| Compound | Space group | Case | Functional | Remark | Maximum zone-center phonon frequency (no LO-TO splitting) [cm^-1] | experimental value |
|---|---|---|---|---|---|---|
| CoNiAl | P3m1 | - | GGA-PBEsol | without LO-TO splitting | 376 | - |
| InSnSb | P3m1 | - | GGA-PBEsol | without LO-TO splitting | 122 | - |
| LaNbSe4 | I41/a | - | GGA-PBEsol | without LO-TO splitting | 300 | - |
| Cs2SrH4 | I4/mmm | - | PET-MAD-S 1.6+D3(BJ) (machine-learned potential) | without LO-TO splitting | 1110 | - |
| CaSn2O5 | C2/c | - | r²SCAN | without LO-TO splitting | 789 | - |
| Ba2AgF6 | Cmce | - | r²SCAN | has imaginary modes; without LO-TO splitting | 464 | - |
| LiTaIrAl | F-43m | - | PET-MAD-S 1.6 (machine-learned potential) | without LO-TO splitting | 431 | - |
| In2Ga2S3Se | R3m | - | HSE06+D3(BJ) | without LO-TO splitting | 335 | - |
| USn | R-3m | +2.4% uniaxial strain along [0001] | SOGGA | without LO-TO splitting | 142 | - |
| CdAs2 | I4122 | - | HSE06 | without LO-TO splitting | 265 | - |
| AlScGe2O7 | C2 | - | GGA-PBEsol | without LO-TO splitting | 918 | - |
| BeZn3SeTe3 | Amm2 | - | PET-MAD-S 1.6 (machine-learned potential) | without LO-TO splitting | 441 | - |
| NaCoF3 | Pnma | - | r²SCAN+U | without LO-TO splitting | 503 | - |
| YScAu2O6 | P2/m | - | SevenNet-0 (machine-learned potential) | without LO-TO splitting | 696 | - |
| La3N2S | P-3m1 | - | GGA-PBEsol | without LO-TO splitting | 368 | - |
| TiNbMoN3 | Cm | - | GGA-PBEsol | without LO-TO splitting | 632 | - |
| beta-TeO3 | - | -4.5% biaxial strain in the (11-20) plane | PBEsol+D3(BJ) | without LO-TO splitting | 858 | - |
| chalcostibite CuSbS2 | - | -2.4% uniaxial strain along [010], other dimensions held | r²SCAN | without LO-TO splitting | 352 | CuSbS2 (orthorhombic chalcostibite, Pnma): highest zone-centre phonon = 332 cm⁻¹ (film, Raman spectroscopy) |
| MgHg3S2Te2 | Pm | +1.6% biaxial strain in the (001) plane, other dimensions held | GGA-PBEsol | without LO-TO splitting | 329 | - |
| LaCoBN | P4/nmm | - | HSE06 | without LO-TO splitting | 928 | - |
| C13H12N2O2 | P-1 | - | PET-OMat-S+D3(BJ) (machine-learned potential) | without LO-TO splitting | 3131 | - |
| alpha-Y2Si2O7 | P-1 | - | r²SCAN | without LO-TO splitting | 1041 | - |
| VO(PO4) | P4/n | - | r²SCAN+rVV10 | without LO-TO splitting | 1166 | - |
| Y2CdGe2 | P4/mbm | - | r²SCAN | without LO-TO splitting | 243 | - |
| CTe2 | Pa-3 | - | PET-OMat-S+D3(BJ) (machine-learned potential) | without LO-TO splitting | 1079 | - |
| ZrSnO4 | I-4m2 | - | r²SCAN | without LO-TO splitting | 708 | - |
| Ca3N2 | P-3m1 | +2.4% biaxial strain in the (10-10) plane | SOGGA | without LO-TO splitting | 417 | - |
| ordered Si0.5Sn0.5 | R-3m | - | r²SCAN | without LO-TO splitting | 451 | - |
| LiAuF2 | R-3m | - | SevenNet-0 (machine-learned potential) | without LO-TO splitting | 475 | - |
| InBS2 | R-3m | - | r²SCAN | without LO-TO splitting | 741 | - |
| Sn2SiC | P3m1 | +2% uniaxial strain along [0001], other dimensions held | HSE06 | without LO-TO splitting | 537 | - |
| Cd2HgSeTe2 | Cmc21 | - | PET-OMat-S (machine-learned potential) | without LO-TO splitting | 168 | - |